Simulation summary

| Crystal | Space group | Case | Theory | Remark | Result | measured |
|---|---|---|---|---|---|---|
| rhombohedral SrY3(BO3)4 | R32 | - | r²SCAN | - | states at the Fermi level per eV per atom of its element (Sr 4d) 0.069; states at the Fermi level per eV per atom of its element (Y 4d) 0.067; states at the Fermi level per eV per atom of its element (B 2p) 0.008; states at the Fermi level per eV per atom of its element (O 2p) 0.72 | - |
| monoclinic ScZr2NbC4 | P2/m | - | r²SCAN | - | elastic constant (C11) 468 GPa; elastic constant (C12) 116 GPa; elastic constant (C13) 123 GPa; elastic constant (C22) 460 GPa; elastic constant (C23) 122 GPa; elastic constant (C33) 452 GPa | - |
| orthorhombic Ta2Pd | Fmmm | - | r²SCAN | - | states at the Fermi level 0.74 per eV per atom | - |
| BaSrSi | Pnma | at 600 K | r²SCAN | - | lattice thermal conductivity within one 100 nm grain (a) 0.59 W/(m K); lattice thermal conductivity within one 100 nm grain (b) 0.61 W/(m K); lattice thermal conductivity within one 100 nm grain (c) 0.55 W/(m K) | - |
| tetragonal Li2O | P42/mnm | - | HSE | - | calculated band gap 5.22 eV | Li2O (Fm-3m): optical gap = 6.6 eV (optical absorption) |
| rock-salt SrO | - | (001)-plane biaxial strain: +1.6% | DD-r2SCANH | - | calculated band gap 6.00 eV | unstrained SrO (NaCl type, Fm-3m): band gap = 6.0 eV (approximate) |
| trigonal Y2CmN3 | P-3m1 | - | r²SCAN | - | interband ε2 (3 eV) 4.7; interband ε2 (5 eV) 4.6 | - |
| tetragonal Ti4Pd | I4/mmm | - | PET-OMAD-S (machine-learned potential) | - | volume 16.0 Å³ per atom | - |
| triclinic Fe7O4(PO4)4 | P-1 | - | r2SCAN+U | - | hole mass (at 4° from [11−1]) 3.5 m_e; hole mass (at 3° from [111]) 26 m_e | - |
| monoclinic Lu2AlSn3O6 | C2/m | - | GGA-PBEsol | - | mean distance from the Al site to its 6 nearest neighbours 1.963 Å | - |
| rhombohedral Ba8Au3Zn | R-3m | - | r2SCAN+rVV10 | - | volume 48.3 Å³ per atom | - |
| monoclinic LiBaCoF6 | P21/c | - | r2SCAN+U | - | formation energy -3.11 eV per atom | - |
| cubic Cs2PoI6 | Fm-3m | - | r2SCAN shifted to the HSE06 gap + SOC | - | direct absorption at 589 nm 33 per μm; efficiency of an ideal solar cell 0.5 μm thick by direct absorption 29.0 % | - |
| beta-Nb2C | P-31m | under uniaxial strain of -3% in the [11-20] direction, other dimensions fixed | LDA | - | density of states within about 0.2 eV of the Fermi level 0.452 states/eV per atom | - |
| KAl2O2(PO4) | C2/c | - | r²SCAN | - | electron effective mass 0.49 electron masses | - |
| tetragonal SrMgZnSi2 | I-4m2 | - | r²SCAN | - | elastic constant (C11) 121 GPa; elastic constant (C12) 30.5 GPa; elastic constant (C13) 33.4 GPa; elastic constant (C33) 124 GPa; elastic constant (C44) 51.3 GPa; elastic constant (C66) 36.8 GPa | - |
| orthorhombic TlGeI3 | Pnma | - | r2SCAN and r2SCAN+rVV10 | - | electronic permittivity 7.28; ionic permittivity 36.6; refractive index 2.70; birefringence 0.144; reflectance below the gap 0.211; electronic polarisability 29.0 Å³ per formula unit | - |
| orthorhombic Sc3RhC4 | Immm | - | r²SCAN | - | unscreened plasma energy of free electrons 3.52 eV; least unscreened plasma energy over polarisations 1.47 eV; lowest plasmon 12.76 eV; sunlight absorbed by an opaque piece 55 %; daylight through a 10 nm film 28 %; width of hyperbolic range 0.51 eV | - |
| cubic Sn3Ge20 | Pm-3n | - | r2SCAN+rVV10 | - | density 4.79 g/cm³; energy above competing phases 80 meV/atom; cohesive energy 3.90 eV/atom | - |
| Hf2NbInC | P4/mmm | - | HSE | without LO-TO splitting | highest zone-center phonon 654 cm⁻¹ | - |
| NiBe | Pm-3m | - | r²SCAN | - | nearest neighbours (Ni–Be) 2.24 Å | - |
| orthorhombic Mo12NiSi3 | Pmmm | - | r²SCAN | - | volume 14.5 Å³ per atom | - |
| rhombohedral Fr8Br3Cl5 | R-3m | - | r2SCAN+rVV10 | - | mean Bader charge (Fr) 0.86 e; mean Bader charge (Br) -0.84 e; mean Bader charge (Cl) -0.87 e | - |
| triclinic Eu2Co(SO4)2(TeO3)2 | P-1 | - | r2SCAN+U | - | calculated band gap 0.00 eV | - |
| orthorhombic Y5MgIn6 | Immm | - | r²SCAN | - | mean interband ε2 from 800 to 2500 nm 38 | - |
| Pt2Ni | P-3m1 | - | r²SCAN | - | formation energy -0.12 eV per atom | - |
| ScRu2Ga2 | P4/mbm | - | PBEsol+DMFT | - | largest lasting moment of a d shell in the paramagnet 0.062 μB; largest instantaneous moment of a d shell 1.463 μB; mass enhancement of the quasiparticles 1.140 | - |
| rhombohedral La2GeI2 | R-3m | zirconium substitutional on lanthanum (Zr_La), growth conditions most conducive to defect formation | r2SCAN+rVV10 with HSE06 band edges | - | formation energy with Fermi level in mid gap 0.72 eV | - |
| orthorhombic AgZn6Ga2 | Immm | - | r²SCAN | - | colour CIELAB (L*) 88; colour CIELAB (a*) -2; colour CIELAB (b*) -1; colour CIELAB (C*) 2 | - |
| tetragonal HfNbZn2 | P4/mmm | - | r²SCAN | - | shear modulus 62.0 GPa; Young's modulus 161 GPa; Poisson ratio 0.30; density 9.97 g/cm³; hydrostatic bulk modulus 135 GPa; universal anisotropy index 1.3 | - |
| orthorhombic YTe2Se | Cmcm | - | r²SCAN | - | phonon-limited resistivity at 300 K 19.5 μΩ cm | - |
| monoclinic Sr2CaTeO6 | P21/c | - | r²SCAN | - | strongest infrared line 636 cm-1; strongest infrared line's intensity 759 km/mol; total infrared intensity 6481 km/mol; highest polar longitudinal frequency 735 cm-1 | - |